First-principles data

K3Cu2O4 (space group Cmcm) by r²SCAN -> magnetic moment 0.0 μB/atom
cubic CrFeCoSi (space group F-43m) by r²SCAN -> magnetic moment 0.8 μB/atom; vs experiment: CrFeCoSi (alloy, Fm-3m): saturation moment per atom 0.705 μB (saturation magnetization)
NaNi3AlO5 (space group P2/m) by r²SCAN -> magnetic moment 0.0 μB/atom
trigonal MnZn2As2 (space group P-3m1) by GGA-PBE -> magnetic moment 0.0 μB/atom
tetragonal BS (space group I4/m) by r²SCAN -> magnetic moment 0.0 μB/atom
tetragonal KAl(CN2)2 (space group I4/mcm) by r²SCAN -> magnetic moment 0.0 μB/atom
tetragonal Be(OH)2 (space group P-4m2) by r²SCAN+rVV10 -> magnetic moment 0.0 μB/atom
tetragonal MnGa (space group P4/mmm), at the lattice parameters of TiGa by WC -> magnetic moment 1.4 μB/atom
cubic ZrAuIn (space group F-43m) by GGA-PBE -> magnetic moment 0.0 μB/atom
tetragonal Li2Sr2Nb3O10 (space group I4/mmm) by r²SCAN -> magnetic moment 0.0 μB/atom
rhombohedral CaMg3VO5 (space group R3m) by r²SCAN -> magnetic moment 0.0 μB/atom
rhombohedral InCrO3 (space group R-3) by r²SCAN+U+rVV10 (remark: the magnetic order is undecided) -> magnetic moment 0.6 μB/atom
cubic TiBr2 (space group Fm-3m) by HSE -> magnetic moment 0.7 μB/atom
monoclinic BeWO4 (space group P21/c) by r²SCAN -> magnetic moment 0.0 μB/atom
monoclinic (SCl3)(ICl4) (space group Cm) by r²SCAN+D4 -> magnetic moment 0.0 μB/atom
tetragonal CsLiVTe2 (space group I-4m2) by GGA-PBE -> magnetic moment 0.6 μB/atom